First-principles data

wurtzite ZnS [P6$_{3}$mc], biaxial ε$_{∥}$ = +2%, (0001) plane by Stillinger-Weber (force field) => total energy per atom referenced to zero strain 4.538 meV per atom, average in-plane stress (σ$_{xx}$ + σ$_{yy}$)/2 (tensile > 0) 1.875 GPa
NbTaK$_{2}$O$_{6}$ [C2] by DFT (PBEsol) => volume 15.7 A^3/atom
FeVMoO7 [P-1] by PBE+U => ρ$_{calc}$ 3.49 g/cm3
alpha-Hf by DFT (PBE) => N(E) within ~0.2 eV of E$_{F}$ 0.791 states/eV per atom, average electron speed at the Fermi level 3.994 10⁵ m/s, isotropic shear modulus μ (Hill approximation) 56.28 GPa, aggregate Young's modulus Y (VRH) 144.0 GPa, elastic modulus C$_{11}$ 183.0 GPa, elastic modulus C$_{12}$ 72.13 GPa; vs expt.: shear modulus 56 GPa (hcp), Young's modulus 137.29 GPa (298 K), C11 189.1 GPa (hcp, single crystal, 73 K, contains 4.1 mass% Zr), C12 77.2 GPa (α, hcp, single crystal, 298 K, adiabatic)
In$_{2}$BaTe$_{4}$ [P4/nbm] by r2SCAN+rVV10 => ρ$_{calc}$ 5.56 g/cm3, energy relative to competing phases -56 meV per atom, E$_{coh}$ per atom 3.46 eV/atom
AuCu3-type Sn$_{3}$U by DFT (PBE) => highest magnetic moment on any atom 2.11 μB, magnetization 0.00 T, unsigned degree of spin polarisation at E$_{F}$ 0.0 %, magnetic energy difference ΔE = E$_{other}$ − E$_{FM}$ (lowest-energy other order) -90 meV per magnetic atom
CoAs2O4 [P42/mbc], transition: Néel by r2SCAN+U fit to orders => molecular-field Néel point (fit to ordered spin states) 80 K, Weiss temperature θ from a fit to spin-configuration energies 37 K, spin-wave bandwidth (total-energy mapping method) 24 meV, magnon velocity from energy mapping 2.9 km s⁻¹
LaRbO$_{2}$ [R-3m] by PET-OMAD-S (machine-learned potential) => volume 19.2 A^3/atom; vs expt.: volume 19.82 Å³/atom (diffraction)
TlCoMn2O6 [P-31m] by r2SCAN meta-GGA => volume 13.8 A^3/atom
Rh$_{3}$Ir [Pm-3m] by r2SCAN meta-GGA => volume 13.9 A^3/atom
Li8TeS3 [Pm-3m] by DFT-LDA => directional harmonic mean hole mass ⟨1/m$_{h}$*⟩⁻¹ 0.607 mₑ
SnCa$_{3}$Ge$_{2}$Te$_{6}$ [Pm] by a switching path => intrinsic coercive field 2.0 MV/cm
SnAuLa [P6$_{3}$mc] by r2SCAN meta-GGA => energy relative to competing phases 15 meV per atom, D(E$_{F}$) 0.07 per eV per atom
In$_{2}$AuCa [Cmcm] by r2SCAN meta-GGA => enthalpy of formation -0.64 eV/atom
U$_{2}$Si [I4/mcm] by r2SCAN meta-GGA => highest magnetic moment on any atom 1.37 μB, magnetization 0.00 T, unsigned degree of spin polarisation at E$_{F}$ 0.0 %, magnetic energy difference ΔE = E$_{other}$ − E$_{FM}$ (lowest-energy other order) -18 meV per magnetic atom
corundum-type Ga$_{2}$O$_{3}$ by r2SCAN meta-GGA => magnetic moment per atom 0.00 μB per atom
Li2ZnCl4 [Pmn21] by r2SCAN meta-GGA => electronic dielectric constant 2.62
NbLaO$_{4}$ [I4$_{1}$/a] by r2SCAN meta-GGA => dω/dP of the highest-frequency Γ-point mode 2.13 cm⁻¹ per GPa, mode Grüneisen parameter of the highest-frequency zone-center phonon 0.31, pressure-induced shift rate of the highest-frequency Raman peak 2.13 cm⁻¹ per GPa, smallest zone-centre mode Grüneisen parameter γ$_{i}$ (ω > 50 cm⁻¹) -2.18, hydrostatic bulk modulus 117 GPa
I$_{6}$BrCl [P-1] by r2SCAN+D4 => ρ$_{calc}$ 4.44 g/cm3, energy relative to competing phases 42 meV per atom
HfTa2C3 [P-3m1] by r2SCAN meta-GGA => phonon-limited basal-plane resistivity at 300 K 20.76 micro-ohm cm, phonon-limited resistivity along the c axis at 300 K 21.09 micro-ohm cm, electron-phonon interaction constant lambda 0.660, electron mean free path at 300 K 5.490 nm
2H-AlN by DFT (PBEsol) => directional harmonic mean hole mass ⟨1/m$_{h}$*⟩⁻¹ 0.679 mₑ
Fe3Co4S [Im-3m] by DFT (PBE) => volume 11.6 A^3/atom
Pb$_{2}$Hg$_{2}$Ba [I4/mmm], element: Ba by PBEsol, harmonic => lowest zone-centre optic phonon wavenumber calculated with PBEsol (negative when imaginary) 24 cm^-1, highest zone-centre vibrational frequency in PBEsol neglecting LO–TO splitting 128 cm^-1, min ω$_{ph}$(q) over cell-doubling q (PBEsol, < 0 if imaginary) 21 cm^-1, largest imaginary phonon frequency from PBEsol (shown as negative, 0 if none) 0 cm^-1, PBEsol highest phonon frequency ω$_{max}$ 133 cm^-1, average phonon frequency (PBEsol) 63 cm^-1
cubic BaF$_{2}$ [Fm-3m], pressurized to 2.5 GPa by DFT (PBEsol) => volume 18.8 A^3/atom; vs expt.: BaF2 (Fm-3m) at ambient pressure: volume 19.86 Å³/atom (diffraction)